Calculated properties

Formula & Symmetry & System & Theory & Remark & Result & observed \\
\hline
(Y$_x$Sc$_{1-x}$)$_2$Si$_2$O$_7$ (x = 0.25) & C2/m & randomly mixed alloy & r²SCAN & - & formation energy -3.45 eV/atom & - \\
AlMo$_2$B$_3$O$_9$ & P-3 & - & r2SCAN+DMFT at 600 K & - & magnetic ions' share of the states at the poorer edge of the gap by DMFT, taken as 0 if there is no gap or a wide band sets it 82 % & - \\
Pd$_2$ZrO$_6$ & P-31m & under uniaxial strain of +0.5% in the [1-100] direction & r²SCAN & without LO-TO splitting & highest zone-center phonon frequency 726 cm-1 & - \\
rutile CrO2 & P42/mnm & - & r2SCAN+U & - & net magnetic moment 0.67 μB/atom & saturation moment per atom = 0.677 μB (0 K) \\
TiZr$_2$HfN & P4/mmm & - & r²SCAN & - & states at Fermi level with spin-orbit coupling 1.01 per eV per atom; cohesive energy with spin-orbit coupling 6.11 eV/atom & - \\
SnAlAg$_4$ & P4/mmm & - & r²SCAN & - & colour CIELAB (L*) 89; colour CIELAB (a*) -2; colour CIELAB (b*) 2; colour CIELAB (C*) 3 & - \\
rhombohedral lanthanum nickel manganite & - & calculated at 600 K & r2SCAN+U & - & median free path (heat carriers) 1.0 nm; median speed (heat carriers) 2.2 km/s; median lifetime (heat carriers) 0.53 ps & - \\
Zr8C4O3 & C2/m & - & r²SCAN & - & reflectance (450 nm) 40 %; reflectance (550 nm) 58 %; reflectance (633 nm) 61 %; reflectance (650 nm) 61 % & - \\
PbTa2V2O11 & R-3m & holes & HSE06 + SOC & - & highest power factor over relaxation time (300 K) 12 ×10¹⁰ W/(m K² s); highest power factor over relaxation time (600 K) 22 ×10¹⁰ W/(m K² s); highest power factor over relaxation time (900 K) 29 ×10¹⁰ W/(m K² s) & - \\
LiLa2VO6 & P-1 & at 600 K & r²SCAN & - & lattice thermal conductivity within one 100 nm grain (a) 2.5 W/(m K); lattice thermal conductivity within one 100 nm grain (b) 2.4 W/(m K); lattice thermal conductivity within one 100 nm grain (c) 1.3 W/(m K) & - \\
Ba2BS6 & P21/c & - & r2SCAN+rVV10 & - & bulk modulus 32 GPa & - \\
PdNbP & Pnma & - & r²SCAN & - & interband ε2 (0.5 eV) 74; interband ε2 (0.75 eV) 48; interband ε2 (1 eV) 35; interband ε2 (1.25 eV) 28; interband ε2 (1.5 eV) 24; interband ε2 (2 eV) 20 & - \\
Cu$_2$BaGeS$_4$ & P3$_1$21 & - & HSE & - & calculated least direct gap 2.39 eV; calculated band gap with spin-orbit coupling 2.36 eV & band gap = 2.47 eV (powder) \\
SnAgLi$_2$F$_8$ & Cmmm & - & r²SCAN & - & hole mass (along a) 1.8 m_e & - \\
Ga$_4$Ni$_2$La & Pnma & - & r²SCAN & - & field gradient Vzz (La) 4.52 ×10²¹ V/m²; field gradient's asymmetry (La) 0.41; quadrupole coupling size (La) 22.5 MHz; highest NQR line (La) 4.74 MHz & - \\
Hf3CN2 & Immm & - & PET-OMAD-S (machine-learned potential) & - & lowest optical phonon at the zone centre (negative if imaginary) 138.1 cm⁻¹ & - \\
UNa$_2$Se$_4$ & Cmmm & - & r2SCAN+rVV10 shifted to the HSE06 gap & - & refractive index at 589 nm (along a) 2.58; refractive index at 589 nm (along b) 3.20; refractive index at 589 nm (along c) 2.18 & - \\
PuPtNaO$_6$ & P-31c & - & r²SCAN & - & nearest neighbours (Pt–O) 2.01 Å; nearest neighbours (Pu–O) 2.02 Å; nearest neighbours (Na–O) 2.37 Å & - \\
SrBi$_6$O$_{20}$P$_4$ & P-1 & calculated at 300 K & r²SCAN & - & lattice thermal conductivity 1.1 W/(m K); isotopically pure lattice thermal conductivity 1.1 W/(m K); lattice thermal conductivity in 100 nm grains 0.98 W/(m K); lattice thermal diffusivity 0.50 mm²/s; isochoric heat capacity 2.19 MJ/(m³ K); heat capacity weighted anharmonic linewidth percent of frequency 4.1 & - \\
InPdSb & F-43m & - & r²SCAN & - & states at the Fermi level 0.32 per eV per atom & - \\
Sn$_3$In$_6$Ba$_2$ & P-62m & - & r²SCAN & - & interband ε2 (3 eV) 13; interband ε2 (5 eV) 3.1 & - \\
Pd$_6$B & C2/c & - & r²SCAN & - & bulk modulus 173 GPa & - \\
TiVCr & I4mm & - & r²SCAN & - & resistivity times mean free path along worst axis 23.5 ×10⁻¹⁶ Ω m² & - \\
Ag2RuF8 & C2/m & (001) surface, ending in AgF2 over 2 F & r²SCAN & - & work function 7.23 eV & - \\
AlYGe & Cmcm & (001)-oriented surface, top layer Al, then YGe and, on the other side, top layer YGe, then Al & r²SCAN & - & mean surface energy 1.16 J/m²; mean tensile surface stress averaged over directions 1.2 N/m & - \\
Cd2HgTe3 & Imm2 & (010) surface, 20.7 Å film & MS-PBEl & doubtful: it includes the strain energy of another functional's geometry & surface energy 0.18 J/m2 & - \\
AuCoS$_2$ & P2/c & - & r2SCAN shifted to the HSE06 gap & - & refractive index at 589 nm (at 33° from c) 4.43; refractive index at 589 nm (at 41° from a) 4.91; refractive index at 589 nm (along b) 4.67 & - \\
bixbyite In2O3 & Ia-3 & Al on In's site next to Si on In's site & r²SCAN & - & lowest energy found relative to the nearest pair (charge +1, 5.08 Å apart) 0.40 eV; lowest energy found relative to the nearest pair (charge +1, 5.13 Å apart) 0.33 eV & - \\
Ca$_5$Si$_2$N$_6$ & C2/m & N-site O, 8j site at (0.24, 0.15, 0.86), most favorable growth conditions for the defect & r2SCAN with HSE06 band edges & - & formation energy with Fermi level in mid gap 0.60 eV & - \\
NbTa$_2$Se$_4$S$_2$ & P3m1 & - & r2SCAN+rVV10 & - & net magnetic moment 0.26 μB/atom & - \\
AlTiHf$_2$ & P4/mmm & - & r²SCAN & - & absorption of a small sphere in water (400 to 700 nm) 15 μm²/μm³; absorption of a small sphere in water (700 to 1350 nm) 4.1 μm²/μm³ & - \\
amorphous Ge$_{33}$In$_{11}$Te$_{56}$ & - & - & r2SCAN+rVV10 & a learned potential made the glass; its conductivities tend to be high & Cahill-Pohl minimum thermal conductivity at 300 K 0.29 W/(m K); Cahill-Pohl minimum thermal conductivity at high temperature 0.30 W/(m K); longitudinal speed of sound 2.53 km/s; transverse speed of sound 1.42 km/s & - \\